DFT-HSE06 predicts that Mg2Sc2Cu (I4/mmm) has a volume of 20.9 Å³ per atom. DFT-r2SCAN gives cubic GeV4S8 a volume of 18.1 Å³ per atom. DFT-r2SCAN gives Cd3BeO4 (Pmn21) a volume of 13.2 Å³ per atom. r2SCAN+D3(BJ)-ATM predicts that LaAlB2O6 (R-3) has a volume of 10.5 Å³ per atom. PET-OMat-S (machine-learned potential) predicts that Sc3IrGaAl2SnGe (Ima2) has a volume of 18.8 Å³ per atom. r2SCAN+U+rVV10 gives Rb7Mn2I11 (R3) a volume of 46.2 Å³ per atom. DFT-r2SCAN gives Sc4Al2O9 (P-3c1) a volume of 10.6 Å³ per atom. r2SCAN+rVV10 predicts that PrTm4OsTe4 (Cm) has a volume of 28.8 Å³ per atom. r2SCAN+rVV10 predicts that SrGeF4 (P4/nmm) has a volume of 14.1 Å³ per atom. DFT-r2SCAN predicts that Hf3Zr3GaBi2 (P-62m) has a volume of 22.4 Å³ per atom. DFT-r2SCAN gives Y5Sc4Al4 (C2/m) a volume of 25.4 Å³ per atom. DFT-HSE06 gives ScGa6As7 (R3m) a volume of 23.6 Å³ per atom. r2SCAN+SOC predicts that La3CSb (P63/mmc) has a volume of 27.3 Å³ per atom. r2SCAN+rVV10 predicts that Ba2ZnTeO6 (Fm-3m) has a volume of 13.4 Å³ per atom. DFT-HSE06 gives CuPN2 (I-42d) a volume of 9.6 Å³ per atom. r2SCAN+D4 predicts that gallium monosulfide (R3m) has a volume of 21.6 Å³ per atom. When GaS (P63/mmc) is measured, the volume is 21.57 Å³/atom (diffraction). DFT-r2SCAN predicts that HfTi5C6 (C2/m) has a volume of 10.6 Å³ per atom. DFT-r2SCAN predicts that MgAlSi10BO24 (P1) has a volume of 20.6 Å³ per atom. DFT-r2SCAN gives V4SiSe8 (F-43m) a volume of 20.7 Å³ per atom. DFT-r2SCAN predicts that Sc5Ag4Cd (P4/mmm) has a volume of 20.3 Å³ per atom. DFT-HSE06 gives In2Ge2ScGaSe6 (C2) a volume of 24.9 Å³ per atom. r2SCAN+rVV10 predicts that C4O2S4 (P21/c) has a volume of 16.4 Å³ per atom. In the lab, it shows a volume of 17.27 Å³/atom (293 K, diffraction). r2SCAN+rVV10 predicts that C11H19N3O3 (P1) has a volume of 8.2 Å³ per atom. Experiment gives it a volume of 8.81 Å³/atom (160 K, diffraction). r2SCANh predicts that Ba4Sn3O10 (Cmce) has a volume of 16.2 Å³ per atom. DFT-r2SCAN predicts that HfNi4Zn8 (I4/mmm) has a volume of 13.2 Å³ per atom. DFT (LDA) gives Y4AgAl3 (Pmmm) a volume of 22.0 Å³ per atom. r2SCAN+rVV10 gives ZnInAlTe2Se2 (C2) a volume of 28.6 Å³ per atom. rVV10 predicts that CaVMnP2 (I-4m2) (remark: doubtful: it relaxed to a cell whose proportions differ from the given one's by over 8%) has a volume of 17.0 Å³ per atom. DFT-PBEsol predicts that Pb4MgS5 (I4) has a volume of 24.3 Å³ per atom. DFT-PBEsol gives TiRuRhIn (F-43m) a volume of 15.1 Å³ per atom. r2SCAN+rVV10 gives Mg3VN2Se2 (Pc) a volume of 16.1 Å³ per atom. DFT-r2SCAN gives wurtzstannite copper zinc tin sulphide a volume of 19.8 Å³ per atom. When Cu2ZnSnS4 (I-4) is measured, the volume is 20.02 Å³/atom (293 K, diffraction).